Computed values

hexagonal MoAl₅ (P6₃22) by r2SCAN → lowest Γ-point phonon frequency excluding acoustic modes (imaginary reported as negative) 153.8 1/cm, orientation-averaged linear thermal expansion coefficient αL(300 K) 9.456 ×10⁻⁶ K⁻¹, CTE perpendicular to c at 300 K 9.917 ×10⁻⁶ K⁻¹, linear thermal expansivity along c at 300 K 8.532 ×10⁻⁶ K⁻¹, heat-capacity-weighted average of the mode Grüneisen parameters at 300 K 1.581, heat capacity at 300 K under constant pressure 132.72 J/(mol K)
monoclinic ordered Al₀.₂₅Ga₀.₇₅P₀.₇₅As₀.₂₅ (Pm) by PET-OMAD-S (machine-learned potential) → lowest Γ-point phonon frequency excluding acoustic modes (imaginary reported as negative) 59.05 1/cm, orientation-averaged linear thermal expansion coefficient αL(300 K) 5.508 ×10⁻⁶ K⁻¹, heat-capacity-weighted average of the mode Grüneisen parameters at 300 K 0.711, heat capacity at 300 K under constant pressure 44.22 J/(mol K), entropy at 298.15 K 54.50 J/(mol K)
Ti2W (I4/mmm) by PBEsol → lowest Γ-point phonon frequency excluding acoustic modes (imaginary reported as negative) 173.5 1/cm, orientation-averaged linear thermal expansion coefficient αL(300 K) 6.388 ×10⁻⁶ K⁻¹, heat-capacity-weighted average of the mode Grüneisen parameters at 300 K 1.125, heat capacity at 300 K under constant pressure 74.67 J/(mol K), entropy at 298.15 K 106.02 J/(mol K)
hexagonal MgScCu₂ (P6₃/mmc) by r2SCAN → lowest Γ-point phonon frequency excluding acoustic modes (imaginary reported as negative) 99.20 1/cm, orientation-averaged linear thermal expansion coefficient αL(300 K) 14.55 ×10⁻⁶ K⁻¹, heat-capacity-weighted average of the mode Grüneisen parameters at 300 K 1.578, heat capacity at 300 K under constant pressure 97.48 J/(mol K), entropy at 298.15 K 133.16 J/(mol K)
trigonal MgBe₂N₂ (P3̄m1) by r2SCAN → lowest Γ-point phonon frequency excluding acoustic modes (imaginary reported as negative) 332.8 1/cm, orientation-averaged linear thermal expansion coefficient αL(300 K) 7.623 ×10⁻⁶ K⁻¹, CTE perpendicular to c at 300 K 7.431 ×10⁻⁶ K⁻¹, linear thermal expansivity along c at 300 K 8.009 ×10⁻⁶ K⁻¹, heat-capacity-weighted average of the mode Grüneisen parameters at 300 K 1.443, heat capacity at 300 K under constant pressure 72.30 J/(mol K)
monoclinic ordered Ge₀.₅Sn₀.₅O₂ (P2/c) by PET-OMAD-S (machine-learned potential) → lowest Γ-point phonon frequency excluding acoustic modes (imaginary reported as negative) 147.3 1/cm, orientation-averaged linear thermal expansion coefficient αL(300 K) 5.134 ×10⁻⁶ K⁻¹, heat-capacity-weighted average of the mode Grüneisen parameters at 300 K 1.096, heat capacity at 300 K under constant pressure 54.84 J/(mol K), entropy at 298.15 K 48.42 J/(mol K)
CuAu-ordered CuAlS₂ by PBEsol → lowest Γ-point phonon frequency excluding acoustic modes (imaginary reported as negative) 99.57 1/cm, orientation-averaged linear thermal expansion coefficient αL(300 K) 5.870 ×10⁻⁶ K⁻¹, heat-capacity-weighted average of the mode Grüneisen parameters at 300 K 0.812, heat capacity at 300 K under constant pressure 86.92 J/(mol K), entropy at 298.15 K 106.68 J/(mol K)
Ag3NbSe2Te2 (Cmm2) by PET-OMAD-S (machine-learned potential) → lowest Γ-point phonon frequency excluding acoustic modes (imaginary reported as negative) 39.51 1/cm, orientation-averaged linear thermal expansion coefficient αL(300 K) 14.07 ×10⁻⁶ K⁻¹, heat-capacity-weighted average of the mode Grüneisen parameters at 300 K 0.768, heat capacity at 300 K under constant pressure 193.36 J/(mol K), entropy at 298.15 K 336.40 J/(mol K)
B20 NiSi (P213) by PBEsol → lowest Γ-point phonon frequency excluding acoustic modes (imaginary reported as negative) 117.0 1/cm, orientation-averaged linear thermal expansion coefficient αL(300 K) 12.27 ×10⁻⁶ K⁻¹, heat-capacity-weighted average of the mode Grüneisen parameters at 300 K 2.202, heat capacity at 300 K under constant pressure 46.02 J/(mol K), entropy at 298.15 K 52.02 J/(mol K) [measured: NiSi (Pnma): linear thermal expansion coefficient = 12 10⁻⁶/K (approximate average for polycrystalline thin film), heat capacity = 46.3 J/(mol K) (290 to 373 K), standard entropy = 44.4 J/(mol K) (298 K)]
trigonal SrBi₂O₆ (P3̄1m) by PBEsol → lowest Γ-point phonon frequency excluding acoustic modes (imaginary reported as negative) 81.67 1/cm, orientation-averaged linear thermal expansion coefficient αL(300 K) 6.967 ×10⁻⁶ K⁻¹, heat-capacity-weighted average of the mode Grüneisen parameters at 300 K 0.705, heat capacity at 300 K under constant pressure 183.06 J/(mol K), entropy at 298.15 K 218.97 J/(mol K)
TiRuNiAl (F-43m) by PET-OMAD-S (machine-learned potential) → lowest Γ-point phonon frequency excluding acoustic modes (imaginary reported as negative) 191.7 1/cm, orientation-averaged linear thermal expansion coefficient αL(300 K) 9.530 ×10⁻⁶ K⁻¹, heat-capacity-weighted average of the mode Grüneisen parameters at 300 K 1.876, heat capacity at 300 K under constant pressure 92.00 J/(mol K), entropy at 298.15 K 108.44 J/(mol K)
tetragonal RuCo₂Si₃ (P4/mmm) by PBEsol → lowest Γ-point phonon frequency excluding acoustic modes (imaginary reported as negative) 118.4 1/cm, orientation-averaged linear thermal expansion coefficient αL(300 K) 12.19 ×10⁻⁶ K⁻¹, CTE perpendicular to c at 300 K 18.51 ×10⁻⁶ K⁻¹, linear thermal expansivity along c at 300 K -0.451 ×10⁻⁶ K⁻¹, heat-capacity-weighted average of the mode Grüneisen parameters at 300 K 2.724, heat capacity at 300 K under constant pressure 139.38 J/(mol K)
tetragonal Ti₂Rh (I4/mmm) by PBEsol → lowest Γ-point phonon frequency excluding acoustic modes (imaginary reported as negative) 179.1 1/cm, orientation-averaged linear thermal expansion coefficient αL(300 K) 8.242 ×10⁻⁶ K⁻¹, heat-capacity-weighted average of the mode Grüneisen parameters at 300 K 1.681, heat capacity at 300 K under constant pressure 70.26 J/(mol K), entropy at 298.15 K 82.08 J/(mol K)
MgPt3O6 (Cmmm) by PBEsol → lowest Γ-point phonon frequency excluding acoustic modes (imaginary reported as negative) 130.1 1/cm, orientation-averaged linear thermal expansion coefficient αL(300 K) 5.642 ×10⁻⁶ K⁻¹, heat-capacity-weighted average of the mode Grüneisen parameters at 300 K 1.322, heat capacity at 300 K under constant pressure 181.6 J/(mol K), entropy at 298.15 K 172.0 J/(mol K)
hexagonal delafossite YCuO₂ by PET-OMAD-S (machine-learned potential) → lowest Γ-point phonon frequency excluding acoustic modes (imaginary reported as negative) 59.26 1/cm, orientation-averaged linear thermal expansion coefficient αL(300 K) 2.395 ×10⁻⁶ K⁻¹, CTE perpendicular to c at 300 K -2.524 ×10⁻⁶ K⁻¹, linear thermal expansivity along c at 300 K 12.23 ×10⁻⁶ K⁻¹, heat-capacity-weighted average of the mode Grüneisen parameters at 300 K 0.387, heat capacity at 300 K under constant pressure 81.28 J/(mol K)
tetragonal ordered Sn₀.₂Si₀.₈C (I4̄m2) by r2SCAN → lowest Γ-point phonon frequency excluding acoustic modes (imaginary reported as negative) 144.7 1/cm, orientation-averaged linear thermal expansion coefficient αL(300 K) 2.555 ×10⁻⁶ K⁻¹, heat-capacity-weighted average of the mode Grüneisen parameters at 300 K 0.740, heat capacity at 300 K under constant pressure 29.16 J/(mol K), entropy at 298.15 K 22.04 J/(mol K)
tetragonal ordered AlAs₀.₈Sb₀.₂ (I4̄m2) by r2SCAN → lowest Γ-point phonon frequency excluding acoustic modes (imaginary reported as negative) 64.65 1/cm, orientation-averaged linear thermal expansion coefficient αL(300 K) 3.996 ×10⁻⁶ K⁻¹, heat-capacity-weighted average of the mode Grüneisen parameters at 300 K 0.561, heat capacity at 300 K under constant pressure 44.32 J/(mol K), entropy at 298.15 K 56.82 J/(mol K)
hexagonal SrO (P6₃/mmc), input structure in space group P63/mmc by LDA → lowest Γ-point phonon frequency excluding acoustic modes (imaginary reported as negative) 124.9 1/cm, orientation-averaged linear thermal expansion coefficient αL(300 K) 8.574 ×10⁻⁶ K⁻¹, CTE perpendicular to c at 300 K 6.912 ×10⁻⁶ K⁻¹, linear thermal expansivity along c at 300 K 11.90 ×10⁻⁶ K⁻¹, heat-capacity-weighted average of the mode Grüneisen parameters at 300 K 1.138, heat capacity at 300 K under constant pressure 44.30 J/(mol K) [measured: SrO (Fm-3m): linear thermal expansion coefficient = 13.7 10⁻⁶/K, Grüneisen parameter = 1.74, heat capacity = 45 J/(mol K) (298.15 K, evaluated compilation); SrO (cubic, Fm-3m): linear thermal expansion coefficient = 13.53 10⁻⁶/K (298 to 1273 K)]
orthorhombic ordered Ga₀.₄Al₀.₆P (Imm2) by PBEsol → lowest Γ-point phonon frequency excluding acoustic modes (imaginary reported as negative) 90.98 1/cm, orientation-averaged linear thermal expansion coefficient αL(300 K) 3.254 ×10⁻⁶ K⁻¹, heat-capacity-weighted average of the mode Grüneisen parameters at 300 K 0.487, heat capacity at 300 K under constant pressure 42.26 J/(mol K), entropy at 298.15 K 47.22 J/(mol K)
cubic Bi₂Pd (Fm3̄m) by PBEsol → lowest Γ-point phonon frequency excluding acoustic modes (imaginary reported as negative) 96.36 1/cm, orientation-averaged linear thermal expansion coefficient αL(300 K) 13.05 ×10⁻⁶ K⁻¹, heat-capacity-weighted average of the mode Grüneisen parameters at 300 K 2.113, heat capacity at 300 K under constant pressure 76.23 J/(mol K), entropy at 298.15 K 144.84 J/(mol K)
orthorhombic GeSSe (I2₁2₁2₁) by r2SCAN → lowest Γ-point phonon frequency excluding acoustic modes (imaginary reported as negative) 57.79 1/cm, orientation-averaged linear thermal expansion coefficient αL(300 K) 12.04 ×10⁻⁶ K⁻¹, heat-capacity-weighted average of the mode Grüneisen parameters at 300 K 0.511, heat capacity at 300 K under constant pressure 68.46 J/(mol K), entropy at 298.15 K 99.33 J/(mol K)
orthorhombic GaB₄P₄Sb (Imm2) by PBEsol → lowest Γ-point phonon frequency excluding acoustic modes (imaginary reported as negative) 98.27 1/cm, orientation-averaged linear thermal expansion coefficient αL(300 K) 3.014 ×10⁻⁶ K⁻¹, heat-capacity-weighted average of the mode Grüneisen parameters at 300 K 0.581, heat capacity at 300 K under constant pressure 175.6 J/(mol K), entropy at 298.15 K 165.7 J/(mol K)
tetragonal ordered In₀.₄Ga₀.₂Al₀.₄N (I4̄m2) by PBEsol → lowest Γ-point phonon frequency excluding acoustic modes (imaginary reported as negative) 85.70 1/cm, orientation-averaged linear thermal expansion coefficient αL(300 K) 3.414 ×10⁻⁶ K⁻¹, heat-capacity-weighted average of the mode Grüneisen parameters at 300 K 0.738, heat capacity at 300 K under constant pressure 35.50 J/(mol K), entropy at 298.15 K 34.46 J/(mol K)
MgSO4 (Cmcm), at 5 GPa by r2SCAN → lowest Γ-point phonon frequency excluding acoustic modes (imaginary reported as negative) 168.4 1/cm, orientation-averaged linear thermal expansion coefficient αL(300 K) 8.745 ×10⁻⁶ K⁻¹, heat-capacity-weighted average of the mode Grüneisen parameters at 300 K 1.036, heat capacity at 300 K under constant pressure 92.82 J/(mol K), entropy at 298.15 K 79.62 J/(mol K) [measured: MgSO4 (Cmcm) at ambient pressure: linear thermal expansion coefficient = 12.5 10⁻⁶/K (300 K, neutron powder diffraction); MgSO4 (orthorhombic) at ambient pressure: standard entropy = 91.6 J/(mol K) (298 K); MgSO4 (phase not stated) at ambient pressure: heat capacity = 23.06 cal/(mol K) (298 K)]
trigonal ordered Si₀.₅Ge₀.₅ (P3̄m1) by PET-OMAD-S (machine-learned potential) → lowest Γ-point phonon frequency excluding acoustic modes (imaginary reported as negative) 74.56 1/cm, orientation-averaged linear thermal expansion coefficient αL(300 K) 3.455 ×10⁻⁶ K⁻¹, CTE perpendicular to c at 300 K 4.947 ×10⁻⁶ K⁻¹, linear thermal expansivity along c at 300 K 0.471 ×10⁻⁶ K⁻¹, heat-capacity-weighted average of the mode Grüneisen parameters at 300 K 0.465, heat capacity at 300 K under constant pressure 21.74 J/(mol K)
Y2PtAg (Fm-3m) by r2SCAN → lowest Γ-point phonon frequency excluding acoustic modes (imaginary reported as negative) 51.55 1/cm, orientation-averaged linear thermal expansion coefficient αL(300 K) 13.59 ×10⁻⁶ K⁻¹, heat-capacity-weighted average of the mode Grüneisen parameters at 300 K 2.128, heat capacity at 300 K under constant pressure 101.84 J/(mol K), entropy at 298.15 K 189.68 J/(mol K)
hexagonal SrAuP (P6̄m2) by PBEsol → lowest Γ-point phonon frequency excluding acoustic modes (imaginary reported as negative) 95.97 1/cm, orientation-averaged linear thermal expansion coefficient αL(300 K) 13.50 ×10⁻⁶ K⁻¹, CTE perpendicular to c at 300 K 11.17 ×10⁻⁶ K⁻¹, linear thermal expansivity along c at 300 K 18.15 ×10⁻⁶ K⁻¹, heat-capacity-weighted average of the mode Grüneisen parameters at 300 K 1.621, heat capacity at 300 K under constant pressure 73.05 J/(mol K)
tetragonal MgGa₂PbN₄ (I4̄2m) by r2SCAN → lowest Γ-point phonon frequency excluding acoustic modes (imaginary reported as negative) 139.7 1/cm, orientation-averaged linear thermal expansion coefficient αL(300 K) 4.155 ×10⁻⁶ K⁻¹, heat-capacity-weighted average of the mode Grüneisen parameters at 300 K 0.801, heat capacity at 300 K under constant pressure 147.68 J/(mol K), entropy at 298.15 K 147.04 J/(mol K)
CdP2 (Pna21) by PBEsol → lowest Γ-point phonon frequency excluding acoustic modes (imaginary reported as negative) 55.87 1/cm, orientation-averaged linear thermal expansion coefficient αL(300 K) 6.079 ×10⁻⁶ K⁻¹, heat-capacity-weighted average of the mode Grüneisen parameters at 300 K 0.725, heat capacity at 300 K under constant pressure 65.91 J/(mol K), entropy at 298.15 K 88.71 J/(mol K) [measured: CdP2 (P43212): heat capacity = 68.19 J/(mol K) (300 K)]
delafossite CuGaO₂ by PET-OMAD-S (machine-learned potential) → lowest Γ-point phonon frequency excluding acoustic modes (imaginary reported as negative) 121.5 1/cm, orientation-averaged linear thermal expansion coefficient αL(300 K) 7.346 ×10⁻⁶ K⁻¹, CTE perpendicular to c at 300 K 10.98 ×10⁻⁶ K⁻¹, linear thermal expansivity along c at 300 K 0.084 ×10⁻⁶ K⁻¹, heat-capacity-weighted average of the mode Grüneisen parameters at 300 K 1.140, heat capacity at 300 K under constant pressure 78.56 J/(mol K)
Ca2PtPd (Fm-3m) by PBEsol → lowest Γ-point phonon frequency excluding acoustic modes (imaginary reported as negative) 70.91 1/cm, orientation-averaged linear thermal expansion coefficient αL(300 K) 16.35 ×10⁻⁶ K⁻¹, heat-capacity-weighted average of the mode Grüneisen parameters at 300 K 1.825, heat capacity at 300 K under constant pressure 99.28 J/(mol K), entropy at 298.15 K 168.40 J/(mol K)
cubic MgYAuAg (F4̄3m) by r2SCAN → lowest Γ-point phonon frequency excluding acoustic modes (imaginary reported as negative) 64.90 1/cm, orientation-averaged linear thermal expansion coefficient αL(300 K) 16.12 ×10⁻⁶ K⁻¹, heat-capacity-weighted average of the mode Grüneisen parameters at 300 K 2.033, heat capacity at 300 K under constant pressure 100.92 J/(mol K), entropy at 298.15 K 177.92 J/(mol K)